We ran r2SCAN meta-GGA on Li2MgPdO3 in Pmmm and found that its calculated least direct gap is 2.01 eV.
When monoclinic ordered KBa0.5Sr0.5As in P21/m is calculated with r2SCAN+rVV10, the calculated least direct gap is 1.63 eV.
We ran HSE06 hybrid DFT on monoclinic NbOClF in C2 and found that its calculated least direct gap is 1.95 eV.
When rhombohedral iridium trifluoride in R-3c is calculated with HSE06 hybrid DFT, the calculated least direct gap is 3.45 eV.
When orthorhombic ordered Zr0.5Ti0.5I2 in Pmn21 is calculated with HSE06 hybrid DFT, the calculated least direct gap is 1.08 eV.
We ran HSE06 hybrid DFT on LaF3 in R-3c and found that its calculated least direct gap is 8.83 eV. Experiment gives LaF3 (P-3c1) an optical gap of 10.1 eV (295 K, synchrotron VUV absorption edge).
When tetragonal yttrium tantalate in I41/amd is calculated with r2SCAN meta-GGA, the calculated least direct gap is 5.07 eV. Experiment gives YTaO4 (C2/c) a band gap of 5.0 eV (transmittance).
When trigonal Li3LuF6 in P312 is calculated with r2SCAN+rVV10, the calculated least direct gap is 7.77 eV.
When tetragonal KSn2Cl5 in I4/mcm is calculated with HSE06+D3, the calculated least direct gap is 3.80 eV, the density is 3.57 g/cm³ and the energy above competing phases is -12 meV/atom.
We ran HSE06 hybrid DFT on orthorhombic NH4VO3 in Pbcm and found that its calculated least direct gap is 4.79 eV.
When orthorhombic KNbO2(OH)2 in Ama2 is calculated with r2SCAN meta-GGA, the calculated least direct gap is 3.15 eV.
When tetragonal lanthanum oxyiodide in P4/nmm is calculated with r2SCAN+D4, the calculated least direct gap is 3.78 eV. In experiments on it, the optical gap is 4.82 eV (powder, diffuse reflectance edge).
When Cd2SeS in I-42d is calculated with HSE06 hybrid DFT, the calculated least direct gap is 1.74 eV, the density is 5.12 g/cm³ and the energy above competing phases is 5 meV/atom.
We ran r2SCAN+U on triclinic Fe8Si3O16 in P1 and found that its calculated least direct gap is 0.82 eV.
When rhombohedral Bi2TeSe2 in R3m is calculated with HSE06 hybrid DFT, the calculated least direct gap is 0.80 eV. As measured, Bi2TeSe2 (alloy, R-3m) has a band gap of 0.25 eV (ARPES at 10-80 K).
We ran r2SCAN+U on monoclinic NbV3O6 in P21 and found that its calculated least direct gap is 0.76 eV.